Simulation summary

crystal; symmetry; case; functional; remark; result; measured
Ni6OF11; P1; -; r²SCAN+U; -; "energy above the convex hull 34 meV atom⁻¹; theoretical density 4.81 g/cm3"; -
intermetallic Ca2AuZn3; Fmmm, no. 69; -; r2SCAN; -; "spectral position of the reflectivity minimum 590 nm; reflectivity at the dip wavelength 63 %"; -
barium manganese oxide (Ba2MnO3); Pnma, no. 62; -; r²SCAN+U; -; "site magnetic moment (max.) 3.84 μB; magnetisation μ0M 0.00 T; min(E_non-FM) − EFM -35 meV per magnetic atom"; -
lanthanum chromium tin carbide (La21Cr8Sn7C12); R3m, no. 160; -; r2SCAN; -; "number of 5d electrons per lanthanum atom in filled states 2.0; barycentre of the filled part of the La 5d band referenced to the Fermi energy -2.04 eV; number of 4f electrons per lanthanum atom in filled states 0.1; barycentre of the filled part of the La 4f band referenced to the Fermi energy -1.70 eV; number of 3d electrons per chromium atom in filled states 4.9; barycentre of the filled part of the Cr 3d band referenced to the Fermi energy -2.50 eV"; -
scandium gold phosphide (Sc2Au3P4); P1, no. 1; -; r²SCAN+rVV10; -; E_form -0.72 eV per atom; -
intermetallic Zr2AuIn; I4/mmm, no. 139; -; r2SCAN; -; "R at λ = 450 nm 43 %; R at λ = 550 nm 42 %; R at λ = 633 nm 44 %; R at λ = 650 nm 46 %"; -
Ag1 As1 F4; Pmn21, no. 31; -; LDA; -; average volume per atom 11.9 Å3/atom; -
tantalum vanadium oxide (Ta3VO8); Cm, no. 8; -; r²SCAN+U; -; "relative change in magnetic moment per unit volumetric strain, (dM/M)/(dV/V) 0.47; modulus of hydrostatic compression 141 GPa"; -
Ca4 Ge1 Se6 Sn1; C2/m, no. 12; -; r2SCAN; doubtful; CBM effective mass 0.16 m0; -
copper niobium oxide (CuNbO3); R-3, no. 148; on the lattice of MnNbO3; r2SCAN; -; calculated energy gap 1.31 eV; unstrained CuNbO3 (C2/m): band gap = 2.0 eV (approximate value)
lanthanum yttrium manganese silicide (LaYMn4Si4); P4/mmm, no. 123; -; r2SCAN; -; E_form -0.63 eV per atom; -
C5 O1 Ti6; C2/m, no. 12; -; r2SCAN; -; "unscreened Drude plasma frequency ħω_p 4.70 eV; unscreened plasma energy (minimum over polarisation directions) 4.60 eV; lowest plasmon energy 11.83 eV; absorptance averaged over the solar spectrum in the opaque limit 52 %; visible light transmission (VLT) through a 10 nm film 34 %; hyperbolic window width 0.00 eV"; -
vanadium gold carbide (V3AuC); Pm-3m, no. 221; -; r2SCAN; -; "relative change in magnetic moment per unit volumetric strain, (dM/M)/(dV/V) 2.56; modulus of hydrostatic compression 192 GPa"; -
strontium carbide (Sr2C3); I-43d, no. 220; -; r2SCAN; -; B0 59 GPa; -
Bi1 F1 O1; R-3m, no. 166; -; MACE-MPA-0 (machine-learned potential); -; "elastic modulus C44 26.19 GPa; Poisson's ratio (Voigt–Reuss–Hill average) 0.270; polycrystalline longitudinal sound velocity 3.282 km/s; transverse acoustic velocity vT in polycrystalline form 1.842 km/s; θD from the mean sound velocity 241.4 K"; -
defect chalcopyrite HgGa2Se4; I-4, no. 82; -; HSE06; -; "lattice parameter a 5.814 Å; unit-cell edge length c 10.915 Å"; a = 5.715, c = 10.78 Å (defect chalcopyrite, 298 K)
cesium actinium plutonium oxide (Cs2AcPuO6); Fm-3m, no. 225; -; r²SCAN+U; -; Pu spin moment magnitude (with SOC) 1.19 μB; -
strontium nickel gallium silicide (Sr2NiGa5Si); Cmcm, no. 63; -; r2SCAN; -; average volume per atom 20.0 Å3/atom; -
L12 MnZn3; Pm-3m, no. 221; -; r2SCAN; -; average volume per atom 13.8 Å3/atom; volume = 14.38 Å³/atom (diffraction)
Cs1 O4 P1 Sn1; Pnma, no. 62; -; r2SCAN; -; "energy above the convex hull 0.0 meV atom⁻¹; E_coh 4.84 eV per atom; theoretical density 4.15 g/cm3; SOC-corrected formation energy -2.171 eV per atom"; -
a-Al–N–O (42.9 at.% Al, 14.3 at.% N and 42.9 at.% O); -; chlorine-for-oxygen substitution; HSE06; "this method failed its lab check in oxides; a learned potential made the glass; the carrier often lies away from the defect"; "CTL standard deviation across sites, (+1/0), relative to E_VBM 0.39 eV; CTL standard deviation across sites, (0/-1), relative to E_VBM 0.39 eV; CTL standard deviation across sites, (+1/-1), relative to E_VBM 0.38 eV"; -
dysprosium gold silicide (DyAu2Si2); I4/mmm, no. 139; -; r2SCAN; -; "Drude plasma frequency 5.00 eV; square root of the mean-square Fermi velocity 8.43 ×10⁵ m/s; electrical resistivity times electron MFP 17.4 ×10⁻¹⁶ Ω m²; min. plasma freq. 4.83 eV; maximum plasma frequency 5.09 eV; figure of merit ρλ along the optimal transport axis 16.1 ×10⁻¹⁶ Ω m²"; -
intermetallic BaPdBi2; Cmcm, no. 63; -; r²SCAN+rVV10; -; "shear modulus μ 20.4 GPa; Young's modulus of elasticity 54.4 GPa; Poisson's ratio 0.34; theoretical density 9.00 g/cm3; modulus of hydrostatic compression 54.7 GPa; universal elastic anisotropy index 0.09"; -
C7H6FNO4; C2/c, no. 15; -; r²SCAN+rVV10; -; "Vzz(N) -2.45 ×10²¹ V/m²; nitrogen electric field gradient (EFG) asymmetry parameter 0.85; N NQCC (absolute value) 1.21 MHz; max. NQR freq. (N) 1.16 MHz; Vzz(F) -6.23 ×10²¹ V/m²; fluorine electric field gradient (EFG) asymmetry parameter 0.42"; -
intermetallic FeNi5; P4/mmm, no. 123; +3% biaxial strain in the (001) plane; PBEsol; -; "density of states within about 0.2 eV of the Fermi energy 1.308 states/eV per atom; spin polarization ratio near the Fermi energy -73.03 %; largest single-site spin moment (m_max) 2.645 μB; strain energy 15.18 meV atom⁻¹; average in-plane normal stress (+ tensile, − compressive) 7.192 GPa"; -
La2Cu4Al3Sn; P-4m2; -; r2SCAN; -; "La 5d PDOS at EF (states/eV/La atom) 1.12; La 4f PDOS at EF (states/eV/La atom) 0.082; Cu 3d PDOS at EF (states/eV/Cu atom) 0.13; Al 3p PDOS at EF (states/eV/Al atom) 0.55; Sn 5s PDOS at EF (states/eV/Sn atom) 0.032; Sn 5p PDOS at EF (states/eV/Sn atom) 0.26"; -
C10H12Co2N2O10; P21/c; -; r²SCAN+rVV10; -; "Vzz(N) -7.92 ×10²¹ V/m²; nitrogen electric field gradient (EFG) asymmetry parameter 0.46; N NQCC (absolute value) 3.91 MHz; max. NQR freq. (N) 3.38 MHz; Vzz(Co) 11.0 ×10²¹ V/m²; cobalt electric field gradient (EFG) asymmetry parameter 0.65"; -
B1 O8 Si3 Tl1; P-1, no. 2; -; r²SCAN shifted to the HSE06 gap; -; "absorption threshold for vertical transitions at α = 1 μm⁻¹ 5.78 eV; calculated absorption onset energy minus bandgap 0.03 eV; absorption threshold for vertical transitions at α = 10 μm⁻¹ 6.08 eV; absorption coefficient at 589 nm from direct transitions 0.00 per μm; ideal solar conversion efficiency of a 0.5 micron thick PV cell without phonon-assisted absorption 0.0 %"; -
thorium telluride (Th2Te5); Cmcm, no. 63; -; r²SCAN+D4; -; "theoretical density 8.20 g/cm3; E_hull (compound itself excluded from the hull) 111 meV atom⁻¹; density of states at the Fermi level 0.33 per eV per atom"; -
C4H5BrClN3; P-1, no. 2; +3% biaxial strain in the (001) plane; HSE06+D3; -; calculated energy gap 3.64 eV; -
scandium magnesium silicide (ScMgSi); I4/mmm, no. 139; -; r2SCAN; -; "unscreened Drude plasma frequency ħω_p 3.15 eV; unscreened plasma energy (minimum over polarisation directions) 1.93 eV; lowest plasmon energy 14.79 eV; absorptance averaged over the solar spectrum in the opaque limit 49 %; visible light transmission (VLT) through a 10 nm film 24 %; hyperbolic window width 0.00 eV"; -
vertical WSeS/HfS3 heterostructure of monolayers; -; -; r²SCAN+rVV10; -; "Eb 17.6 meV/Å^2; d_interlayer 3.35 Å; interfacial dipole shift 0.0294 eV"; -